First-principles data

NbNaO3 [Pc] by DD-r²SCANH with spin-orbit coupling => calculated band gap 4.8 eV [expt.: NbNaO3 (Pbcm): band gap = 3.4 eV (approximate typical value)]
AgGaTe2 [I-42d], Be substituting for Ga, 1 in 8 by r²SCAN => ΔE_sub 0.7 eV
AgSrSbS3 [P21/m] by r²SCAN => density 4.72 g/cm^3
LaFClI [R3m], -0.75% biaxial strain in the (0001) plane by HSE06+D3 => lowest zone-center optical phonon frequency (negative if imaginary) 79.23 1/cm
Zn5RuY6 [Cmmm] by r²SCAN => number of 4d electrons per yttrium atom in filled states 2.4, centre of gravity of the occupied Y 4d states with respect to the Fermi energy -1.78 eV, number of 4d electrons per ruthenium atom in filled states 7.6, centre of gravity of the occupied Ru 4d states with respect to the Fermi energy -1.78 eV, number of 3d electrons per zinc atom in filled states 9.9, centre of gravity of the occupied Zn 3d states with respect to the Fermi energy -7.22 eV
Ni12SiAs3 [P4/mmm] by r²SCAN => plasma energy ħω_p 3.07 eV, rms Fermi velocity ⟨v_F²⟩^(1/2) 2.34 ×10⁵ m/s, product of resistivity and mean free path 13.5 ×10⁻¹⁶ Ω m², min. plasma freq. 2.36 eV, ω_p,max 3.36 eV, resistivity–mean free path product along the best axis 11.0 ×10⁻¹⁶ Ω m²
GaZn2Sc [Cmcm] by r²SCAN => density of states at the Fermi level 0.45 per eV per atom
GaO [Imm2] by r²SCAN => shear modulus G 44 GPa, Young's modulus (Y) 110 GPa
SrGeRuO6 [P-31c] by r²SCAN => bulk modulus 106 GPa
rock-salt LaTe [Fm-3m] by r²SCAN => net magnetic moment μ 0.0 μB per atom
SnGeSe3 [P-31m] by r²SCAN+rVV10 => lightness (L*) 66, CIELAB red-green coordinate a* 0.00, b* 1, C*_ab 1
Al4GaP5 [Imm2], oxygen substituting for phosphorus, site 4d at 0 0.1 0.75 by r²SCAN with HSE06 band edges => number of unpaired spins in charge state +1 0.00, number of unpaired spins in charge state 0 1, number of unpaired spins in charge state -1 0.00
PtMoO4 [I41md], on the lattice of MnPtO4 by r²SCAN (remark: without LO-TO splitting) => highest Γ-point phonon frequency 839 1/cm
ZnSe, chlorine–hydrogen complex (Cl_Se–H_i) by r²SCAN => metastable (0/1+) CTL above the VBM -0.09 eV
Al3CoIr2 [P-3m1] by GGA-PBEsol => formation energy per atom -0.8 eV/atom
Ge2As2Te5 [P-3m1], Te vacancy, site 2d at 1/3 2/3 0.41 by r²SCAN+rVV10 with HSE06 band edges (remark: further charges may be stable) => (1+/2+) CTL above the VBM 0.06 eV, (1+/2+) CTL below the CBM 0.42 eV, (0/1+) CTL above the VBM 0.35 eV, (0/1+) CTL below the CBM 0.13 eV
monoclinic NbAlO4, titanium substituting for niobium by r²SCAN with HSE06 band edges => full width at half maximum of the emission band at 300 K for electron capture at charge 0 0.77 eV
RuTaTi4 [C2/m] by r²SCAN => magnitude of the Ti spin magnetic moment with spin-orbit coupling 0.15 μB
Rh12Sc2P7 [P-6] by r²SCAN => ρλ product along the least favorable axis 37.5 ×10⁻¹⁶ Ω m²
La6Ir2AsSe3 [C2/m] by r²SCAN+rVV10 => ρλ product along the least favorable axis 82.5 ×10⁻¹⁶ Ω m²
scheelite-type TcAgO4 by HSE => calculated minimum direct band gap 2.76 eV, calculated band gap including spin-orbit coupling 2.50 eV
C12H10FN3O [P21] by HSE => calculated minimum direct band gap 3.03 eV, calculated band gap including spin-orbit coupling 2.92 eV
SnZrHf [P-62m] by r²SCAN => calculated band gap including spin-orbit coupling 0.00 eV
LiGdOS [P4/nmm] by r²SCAN => electric field gradient V_zz at S -1.26 ×10²¹ V/m², asymmetry parameter of the electric field gradient at S 0.00, absolute value of the nuclear quadrupole coupling constant of sulfur 2.11 MHz, max. NQR freq. (S) 1.06 MHz
Zr4C3As [P63/mmc] by r²SCAN => PDOS(E_F) of zirconium 4d orbitals per eV per atom of Zr 0.33, PDOS(E_F) of carbon 2p orbitals per eV per atom of C 0.078, PDOS(E_F) of arsenic 4s orbitals per eV per atom of As 0.008, PDOS(E_F) of arsenic 4p orbitals per eV per atom of As 0.25
FePt3Pd3 [Cm], on the lattice of FeCo3Pd3 by HSE => net magnetic moment μ 0.8 μB per atom
AsPO5 [P212121], negative charge carriers (e⁻) by HSE06+SOC => largest ratio of power factor to scattering time at 300 K 2.9 ×10¹⁰ W/(m K² s), largest ratio of power factor to scattering time at 600 K 8.0 ×10¹⁰ W/(m K² s), largest ratio of power factor to scattering time at 900 K 14 ×10¹⁰ W/(m K² s)
In2CdSe4 [P4122] by HSE => calculated band gap 0.5 eV [expt.: In2CdSe4 (P-42m): band gap = 1.55 eV (photocurrent spectral response in a photoelectrochemical cell)]
Ga3CoSc3Si2 [P-62m] by r²SCAN => ρλ product along the least favorable axis 30.8 ×10⁻¹⁶ Ω m²
amorphous ZrO2, interstitial C by HSE (remark: this method missed its lab check; a learned potential made the glass; often inside a band) => spread (1σ) across sites of the vertical defect level above E_v for charge +2 to +3 0.28 eV
GaBiTeO6 [P312] by r²SCAN+D3(BJ) => total (electronic + ionic) dielectric constant 23
Pd3NiK3O8 [C2/m] by r²SCAN+U => largest spin magnetic moment in an atom-centered sphere 1.68 μB